{"compound": "Cs2DyErSe4", "space_group": "P-3m1", "method": "r2SCAN+rVV10", "remark": "4f levels left out", "energy above hull (E_hull) [meV atom⁻¹]": 0.0, "density ρ [g cm⁻³]": 6.03}
{"compound": "ordered Mg0.5Hg0.5Te", "space_group": "R3m", "method": "r2SCAN+rVV10", "percent change in lattice parameter a per 1% change in volume": 0.32, "Δc/c (%) per 1% ΔV/V": 0.37}
{"compound": "SrMn2P2", "space_group": "I4/mmm", "method": "r2SCAN and HSE06", "optical permittivity ε_opt": 10.0, "ionic permittivity": 10.8, "optical refractive index": 3.16, "optical anisotropy Δn": 0.122, "electronic zero-frequency reflectivity R(0)": 0.270, "αel [Å³ per formula unit]": 17.7}
{"compound": "K2Sc2NpS6", "space_group": "C2/m", "method": "r2SCAN+rVV10", "hole mass along the b-axis [m_0]": 3.6, "hole effective mass along a [m_0]": 7.6}
{"compound": "cubic Hf3N4", "space_group": "I-43d", "system": "-3% uniaxial strain along [110]", "method": "PET-MAD-S 1.6 (machine-learned potential)", "wavenumber of the lowest-lying optical phonon at the Brillouin zone centre (negative if imaginary) [cm^-1]": 83.90}
{"compound": "c-Zr3N4", "method": "vdW-DF2", "unit-cell edge length a [Å]": 6.978, "expt.": "a = 6.74 Å (cubic (c-Zr3N4))"}
{"compound": "CsLiSnCl6", "space_group": "P312", "method": "r2SCAN+rVV10", "m* of holes parallel to the (001) plane [m_0]": 6.6, "c-axis hole effective mass [m_0]": 40}
{"compound": "TmZnAl", "space_group": "P63/mmc", "method": "hybrid DFT (HSE06)", "net magnetization [Bohr magnetons per atom]": 0.41}
{"compound": "IrSbSe", "space_group": "Pca21", "system": "electrons", "method": "HSE06+SOC", "maximum S²σ/τ at room temperature [×10¹⁰ W/(m K² s)]": 6.4, "maximum S²σ/τ at 600 K [×10¹⁰ W/(m K² s)]": 22, "maximum S²σ/τ at 900 K [×10¹⁰ W/(m K² s)]": 43}
{"compound": "Sc8CN3S4", "space_group": "R-3m", "method": "DFT (r2SCAN)", "lightness in the CIE L*a*b* color space": 54, "CIELAB red-green coordinate a*": -8, "yellowness (b*)": -8, "metric chroma C*ab": 12}
{"compound": "Cr2CAs", "space_group": "P63/mmc", "system": "double counting: fixed, bands: pbesol, kelvin: 600", "method": "PBEsol+DMFT at 600 K with a fixed double counting, paramagnetic", "PM-state E_gap (DMFT) [eV]": 0.0, "DMFT mass enhancement": 2.38, "γ per formula unit (DMFT) [mJ/(mol K²)]": 33.5, "largest long-lived local moment of the paramagnet along a single axis from dynamical mean-field theory [μB]": 1.03, "maximum DMFT instantaneous local moment √⟨m_z²⟩ [μB]": 2.20}
{"compound": "hcp Li", "method": "DFT (r2SCAN)", "bare intraband plasma frequency ħω_p [eV]": 6.73, "smallest principal Drude plasma energy ħω_p [eV]": 6.63, "lowest plasmon excitation energy [eV]": 7.37, "onset of interband transitions [eV]": 0.97, "plasmonic FOM (−Re ε/Im ε) at 633 nm": 6.4, "solar absorptivity of the opaque material [%]": 8, "expt.": "Li (Im-3m): plasma energy 6.4 eV (by fitting optical data)"}
{"compound": "Mn2Fe4CoNi5", "space_group": "Pmm2", "system": "uniaxial [010] strain of +0.5%", "method": "hybrid DFT (HSE06)", "D(E) averaged from about 0.4 eV below to about 0.4 eV above EF [states/eV per atom]": 0.381, "spin polarization near the Fermi level [%]": -43.98, "largest atomic spin magnetic moment [μB]": 3.753}
{"compound": "Ce2Re3Si5", "space_group": "P4/mnc", "method": "DFT (r2SCAN)", "unsigned on-site spin magnetic moment (Ce, w/ SOC) [μB]": 0.28}
{"compound": "(001)-oriented Pt2TlSi surface", "space_group": "Pmmn", "method": "DFT (PBEsol)", "work function [eV]": 4.08}
{"compound": "ZrNbMoIr", "space_group": "F-43m", "method": "DFT (r2SCAN)", "average volume per atom [Å^3/atom]": 17.1}